Within DFT (PBEsol), GaGeBi2 (space group Fm-3m) is found to have a formation energy of 0.17 eV/atom.
Al1 K1 Sb4 (space group No. 62) was studied in r2SCAN+rVV10 shifted to the HSE06 gap, where its refractive index at 589 nm (along a) equals 4.09, its refractive index at 589 nm (along b) equals 4.60 and its refractive index at 589 nm (along c) equals 4.02.
C1 La1 Mn1 (space group No. 129) was studied in r2SCAN+rVV10, where its absorption of a small sphere in water (400 to 700 nm) equals 21 μm²/μm³ and its absorption of a small sphere in water (700 to 1350 nm) equals 5.7 μm²/μm³.
ν-DyBO3 (space group No. 2) (gap: HSE06, wavelength: 589, thickness: 500) was studied in an independent-particle absorption spectrum (r2SCAN, shifted to HSE06's gap) (remark: 4f levels left out), where its calculated height of the onset of absorption above the band gap equals 0.22 eV, its refractive index at 589 nm equals 1.82 and its birefringence at 589 nm equals 0.101.
Cd1 Ru2 Sc3 (space group No. 123) was studied in r2SCAN meta-GGA, where its states at the Fermi level per eV per atom of its element (Sc 3d) equals 0.54, its states at the Fermi level per eV per atom of its element (Ru 4d) equals 0.31 and its states at the Fermi level per eV per atom of its element (Cd 4d) equals 0.014.
The Va_Se defect in Cu3 P1 S1 Se3 (space group No. 8) (site 4b at 0.14 0.26 0.26, in the growth that favours it most) was studied in r2SCAN with HSE06 band edges (remark: further charges may be stable), where its formation energy with Fermi level at valence band top (charge 0) equals 1.15 eV.
TiNi3Ge2 (space group P63/mmc) (-1.6% uniaxial strain along [0001]) was studied in r2SCAN meta-GGA, where its lattice constant a equals 4.020 Å, its lattice constant c equals 10.69 Å, its density equals 8.197 g/cm³, its mean distance to the nearest neighbour equals 2.430 Å, its shortest distance from Ti to its first shell of neighbours equals 2.657 Å and its longest distance from Ti to its first shell of neighbours equals 2.807 Å.
Hf6PdC4 (space group Cmcm) was studied in r2SCAN meta-GGA, where its nearest neighbours (Hf–C) equals 2.23 Å and its nearest neighbours (Hf–Pd) equals 2.62 Å.
K4Al3Si3O12Cl (space group P-43n) was studied in r2SCAN shifted to the HSE06 gap, where its refractive index at long wavelengths equals 1.48, its electronic permittivity equals 2.20, its refractive index at 589 nm equals 1.49, its Abbe number equals 71, its onset of direct absorption at 1 per μm equals 6.75 eV and its calculated onset above band gap equals 0.45 eV.
Within r2SCAN+U, BiCrSnO6 (space group P42nm) is found to have a mean phonon frequency (Bi) of 160 cm-1, a mean phonon frequency (Cr) of 306 cm-1, a mean phonon frequency (Sn) of 208 cm-1 and a mean phonon frequency (O) of 447 cm-1.
La7 Ni3 (space group No. 186) was studied in r2SCAN meta-GGA, where its interband ε2 (3 eV) equals 11 and its interband ε2 (5 eV) equals 5.1.
Within r2SCAN meta-GGA, Ba2 O6 Sn1 Ti1 (space group No. 225) (at 300 K) is found to have a cubic forces at classical thermal displacements percent of harmonic of 14, a four phonon percent of heat carrying phonons scattering of 5 and a tunnelling percent of conductivity of 6.
In1 Ir4 Ti3 (space group No. 123) was studied in r2SCAN meta-GGA, where its mean Bader charge (Ti) equals 1.57 e, its mean Bader charge (Ir) equals -1.33 e and its mean Bader charge (In) equals 0.61 e.
Ag1 Cl6 Cr1 Cs1 (space group No. 5) was studied in r2SCAN+U+rVV10 shifted to the HSE06 gap, where its refractive index at 589 nm (at 32° from c) equals 1.78, its refractive index at 589 nm (at 35° from a) equals 2.09 and its refractive index at 589 nm (along b) equals 2.57.
Within r2SCAN meta-GGA, Au1 Sc2 Se1 (space group No. 166) is found to have a formation energy of -1.27 eV/atom.
Within r2SCAN with HSE06 band edges, the Mg_Al defect in hexagonal BaAl2O4 (space group No. 173) (site 2b at 1/3 2/3 0.8, in the growth that favours it most) is found to have a formation energy with Fermi level in mid gap of 0.49 eV.
Within r2SCAN+rVV10, C4H13GaN2 (space group No. 2) is found to have an electrons per atom (filled shells, N 2p) of 3.5, a band centre from the valence band top (filled shells, N 2p) of -4.07 eV, an electrons per atom (filled shells, H 1s) of 0.7, a band centre from the valence band top (filled shells, H 1s) of -5.51 eV, an electrons per atom (filled shells, Ga 4s) of 0.8 and a band centre from the valence band top (filled shells, Ga 4s) of -5.96 eV.
Au4 Hf1 Mg2 Sc1 Sr2 (space group No. 21) was studied in r2SCAN+rVV10 (remark: doubtful: it includes the strain energy of another functional's geometry), where its formation energy equals -0.56 eV/atom.
Within r2SCAN meta-GGA, Ag2B2Se3S (space group C2) (at 300 K) is found to have a lattice thermal conductivity within one 100 nm grain (a) of 0.74 W/(m K), a lattice thermal conductivity within one 100 nm grain (b) of 0.93 W/(m K) and a lattice thermal conductivity within one 100 nm grain (c) of 0.90 W/(m K).
Rb11Na6MoBi5Cl (space group P31m) was studied in HSE06 hybrid DFT, where its calculated least direct gap equals 0.72 eV.
Within r2SCAN+rVV10, Cs4 Ge1 Se4 (space group No. 137) is found to have a distance to the next valence band of 0.00 eV.
Ag3Zn2 (space group C2/c) was studied in r2SCAN meta-GGA, where its mean Bader charge (Ag) equals -0.18 e and its mean Bader charge (Zn) equals 0.27 e.
Within r2SCAN + spin-orbit coupling, Co1 Fe14 Zn1 (space group No. 65) is found to have an orbital moments (spins along c, Co) of 0.064 μB and an orbital moments (spins along b, Co) of 0.062 μB.
Within r2SCAN with HSE06 band edges, the N_O defect in Ruddlesden-Popper SrLa2Al2O7 (site 4e at 0 0 0.3) (remark: further charges may be stable) is found to have an emission width at 300 K (electron capture at charge 0) of 0.60 eV.
As1 Ge2 Ti6 (space group No. 189) was studied in r2SCAN meta-GGA, where its permittivity at 633 nm (ε1) equals -6.3 and its permittivity at 633 nm (ε2) equals 17.
Nb5Mo4 (space group I4/mmm) was studied in r2SCAN meta-GGA, where its interband ε2 (0.5 eV) equals 70, its interband ε2 (0.75 eV) equals 58, its interband ε2 (1 eV) equals 43, its interband ε2 (1.25 eV) equals 31, its interband ε2 (1.5 eV) equals 27 and its interband ε2 (2 eV) equals 25.
the foordite SnNb2O6(100)/rhombohedral Ga2O3(01-12) interface was studied in r2SCAN+rVV10, where its work of separation equals 0.84 J/m², its shortest distance across equals 2.21 Å and its interface dipole equals -0.17 eV.
CsHgTlCl6 (space group P312) was studied in r2SCAN meta-GGA, where its shear modulus (Hill average) equals 4.00 GPa, its Young's modulus (Hill average) equals 11.04 GPa, its elastic constant C11 equals 26.71 GPa, its elastic constant C12 equals 17.16 GPa and its elastic constant C13 equals 11.36 GPa.
Cu2 Se2 Sn1 Te2 Zn1 (space group No. 5) was studied in HSE06 hybrid DFT, where its lattice thermal conductivity along a at 300 K by the Boltzmann equation in HSE06 equals 5.21 W/(m K), its lattice thermal conductivity along b at 300 K by the Boltzmann equation in HSE06 equals 5.52 W/(m K), its lattice thermal conductivity along c at 300 K by the Boltzmann equation in HSE06 equals 5.58 W/(m K), its free path beyond which half of the heat is carried at 300 K by the Boltzmann equation in HSE06 equals 105.4 nm, its mean lattice thermal conductivity with one isotope of each element at 300 K by the Boltzmann equation in HSE06 equals 5.42 W/(m K) and its share of the heat-carrying phonons' scattering that is by four-phonon collisions at 300 K by the Boltzmann equation in HSE06 equals 13.4 %.
Within r2SCAN+D3(BJ)-ATM, the (11-20) facet of Ag2 Cu7 (space group No. 162) (9.1 Å film) is found to have a calculated band gap of 0.00 eV.
Pd1 Sn4 (space group No. 68) was studied in vdW-DF-C09, where its volume equals 24.3 Å³/atom. As measured, it has a volume of 23.55 Å³/atom (diffraction).
Within HSE06 hybrid DFT, Mg on B's site next to a vacancy of B in h-BN (space group P63/mmc) (remark: Mg_B–v_B(+1) can rearrange into a lower defect; Mg_B–v_B can rearrange into a lower defect; another spin is within 0.1 eV) is found to have a net spin moment (charge +1) of 1 μB.